Calculated properties

Crystal & Space group & System & Functional & Remark & Result & experiment \\
\hline
andalusite (Al$_2$SiO$_5$) & - & Si$_{i}$ center & HSE06 & - & (4+/2+) defect level above the top of the valence band 1.60 eV; (4+/2+) defect level below the bottom of the conduction band 5.22 eV; (2+/+) defect level above the top of the valence band 4.71 eV; (2+/+) defect level below the bottom of the conduction band 2.12 eV; (+/0) defect level above the top of the valence band 4.81 eV; (+/0) defect level below the bottom of the conduction band 2.02 eV & - \\
K$_2$Zn$_6$O$_7$ & P4$_2$/mnm & - & r2SCAN & - & main component V$_{zz}$ of the EFG tensor at K -0.98 ×10²¹ V/m²; potassium electric field gradient (EFG) asymmetry parameter 0.56; magnitude of e²qQ/h at the K site 1.43 MHz; highest NQR transition frequency for K 0.754 MHz & - \\
CdSn$_2$I$_6$ & C2/m & free-standing 2D crystal, 2 ML & r2SCAN+D3(BJ) & - & cleavage energy 0.18 J m-2 & - \\
Sr10(PO4)6S & P-3 & holes & HSE06+SOC & The holes are so heavy that they may hop rather than move in bands, which the calculation assumes & max. power factor/τ (T = 300 K) 2.1 ×10¹⁰ W/(m K² s); max. power factor/τ (T = 600 K) 1.3 ×10¹⁰ W/(m K² s); max. power factor/τ (T = 900 K) 0.95 ×10¹⁰ W/(m K² s) & - \\
Sr$_2$Ir$_2$Sn & C2/c & - & r2SCAN & - & ΔH$_f$ -0.55 eV/atom & - \\
cubic Laves phase HoRh$_2$ & - & - & r2SCAN+rVV10 & - & volume per atom 17.1 Å³/atom & volume 17.06 Å³/atom (diffraction) \\
Y$_3$HfN$_4$ & Pm$\bar{3}$m & - & r2SCAN & - & mass density 7.59 g/cm^3; energy above the convex hull of competing phases 72 meV per atom; atomisation energy per atom 6.66 eV/atom; N(E$_F$) 0.14 per eV per atom & - \\
CaGa$_2$Sb & P4/mmm & - & HSE06 & - & B$_0$ 43 GPa & - \\